In experiments on unstrained MnCo2Ge (L21 Heusler, Fm-3m), the band gap is 0 eV (metallic, no gap). At the HSE06 hybrid DFT level, MnCo2Ge (Fm-3m) (-0.8% biaxial strain in the (001) plane) shows a theoretical band gap of 0.00 eV.
At the HSE06 hybrid DFT level, lanthanum iron oxide (LaFeO3) (Imma) shows a theoretical band gap of 3.67 eV.
According to TM, CrPt4Ni3 (I4/mmm) (-1.2% uniaxial strain along [001]) has a theoretical band gap of 0.00 eV.
At the HSE06 hybrid DFT level, Li4MgCdSn2 (P-4m2) shows a theoretical band gap of 0.00 eV.
In experiments on NaCl (NaCl type, Fm-3m), the band gap is 8.5 eV. According to MS1, common salt (NaCl) (P4_2/mnm) has a theoretical band gap of 5.66 eV.
According to HSE06 hybrid DFT, Rh2BiSb (P2_1/c) has a theoretical band gap of 0.00 eV.
According to HSE06 hybrid DFT, TlNiPdF5 (Imma) has a theoretical band gap of 2.43 eV.
At the HSEsol level, Ti3Ru2PtFe3Al3 (Imm2) shows a theoretical band gap of 0.00 eV.
At the r2SCAN meta-GGA level, Y6RuCu5 (Cmmm) shows a theoretical band gap of 0.00 eV.
At the DFT (PBEsol) level, GaAl2P2Sb(100) surface (I-4m2) (8.0 Å thin film) shows a theoretical band gap of 0.56 eV.
At the HSE06 hybrid DFT level, IrAl8 (I4/mmm) (ε_biax = -2.25% in the (110) plane) shows a theoretical band gap of 0.00 eV.
At the HSE06 hybrid DFT level, Cr2PSe6 (P-31m) shows a theoretical band gap of 0.00 eV.